Calculated properties

* Ni₂Y₃B₂N₃ (#139): r2SCAN atomic volume 12.0 Å³ per atom
* Zn₄AuPt₃ (#123), uniaxial strain ε = +0.5% along [100]: r2SCAN atomic volume 14.6 Å³ per atom
* ZnNi₄Ti₃ (#166): r2SCAN atomic volume 12.9 Å³ per atom
* GdCoC2 (Amm2): r2SCAN atomic volume 12.2 Å³ per atom
* InAgSrBa (#38): r2SCAN atomic volume 36.9 Å³ per atom
* chalcopyrite MgSiP2 (I-42d): PET-MAD-S 1.6 (machine-learned potential) atomic volume 21.0 Å³ per atom; vs experiment: volume = 20.65 Å³/atom (diffraction)
* InCuY₂Te₄ (#63): r2SCAN+rVV10 atomic volume 30.1 Å³ per atom
* AuCu₃ (#59): r2SCAN atomic volume 13.0 Å³ per atom; vs experiment: AuCu3 (Pm-3m): volume = 13.08 Å³/atom (diffraction)
* Zn₂AgMg₃ (#123): r2SCAN atomic volume 17.6 Å³ per atom
* Mg₃N₂ (#167), 4 GPa: r2SCAN atomic volume 11.5 Å³ per atom
* C₁₄H₁₂O₅ (#2): r2SCAN+rVV10 atomic volume 9.1 Å³ per atom
* Ga₇P₅As₂ (#160): SevenNet-l3i5+D3(BJ) (machine-learned potential) atomic volume 20.8 Å³ per atom
* Lu(SeO3)Cl (Pnma): HSE06 atomic volume 18.1 Å³ per atom
* NbZrHf₂O₈ (#12): PBEsol atomic volume 12.3 Å³ per atom
* Al₄Ag (#166), uniaxial strain ε = -2.4% along [11̄00]: r2SCAN atomic volume 16.0 Å³ per atom
* AlCuCaBa (#160): r2SCAN+rVV10 atomic volume 33.0 Å³ per atom